eitelite Na2Mg(CO3)2 by revPBE → elastic constant C33 68.7 GPa, elastic constant C44 13.2 GPa, elastic constant C66 53.2 GPa
Cs2AgBiCl6 double perovskite (space group Fm-3m) by r2SCAN → elastic constant C33 45.6 GPa, elastic constant C44 8.8 GPa, elastic constant C66 8.8 GPa; vs experiment: C44 8.6 GPa (give or take 1, at 293 K, by Brillouin light scattering, on a single crystal)
SrCaBi2O6 (space group R3, no. 146) by N12 → elastic constant C33 105.9 GPa, elastic constant C44 47.73 GPa, highest zone-centre vibration of the computed cell 582.4 cm⁻¹, energy of mixing from CaBiO3 and SrBiO3 in the R3 structure -14.25 meV/atom, Poisson's ratio (Hill average) 0.288, longitudinal speed of sound in a polycrystal 4.558 km/s
rock-salt LiBr by LDA → elastic constant C33 62.0 GPa, elastic constant C44 22.1 GPa, elastic constant C66 22.1 GPa; vs experiment: C44 18.85 GPa (NaCl type, single crystal, 300 K, adiabatic)